Calculated properties

Q: What does DFT (PBEsol) give for Au2HPS4 [P1]?
A: The εs is 7.7.

Q: What does r²SCAN and r²SCAN+rVV10 give for Cd4MgS5 [R3m]?
A: The εs is 8.2.

Experimentally, LaHfO2N (Pnma) has a static permittivity of 30.
Q: What does DFT (r2SCAN) give for LaHfO2N [I212121]?
A: The εs is 43.1.

Measurements on MoSrO4 (I41/a) find a static permittivity of 9.49 (ceramic, microwave frequency).
Task: estimate the DFT (r2SCAN) result for MoSrO4 [Cmcm].
Answer: εs 6.9